* SrLaZnNbO6 (P21): a hybrid's calculation of manganese's light (HSE06 ΔSCF on r²SCAN+U's structure, scaled to measurement) emission energy E_em of Mn²⁺ 1.42 eV
* spinel CdAl2O4 (Fd-3m): a hybrid's calculation of manganese's light (HSE06 ΔSCF on r²SCAN+U's structure, scaled to measurement) emission energy E_em of Mn²⁺ 2.4 eV
* calcium metaborate (Pbcn): a hybrid's calculation of manganese's light (HSE06 ΔSCF on r²SCAN+U's structure, scaled to measurement) emission energy E_em of Mn²⁺ 2.36 eV
* CaAlSiO4F (C2/c): a hybrid's calculation of manganese's light (HSE06 ΔSCF on r²SCAN+U's structure, scaled to measurement) emission energy E_em of Mn²⁺ 1.998 eV
* double perovskite barium magnesium tungstate (Fm-3m): a hybrid's calculation of manganese's light (HSE06 ΔSCF on r²SCAN+U's structure, scaled to measurement) emission energy E_em of Mn²⁺ 1.708 eV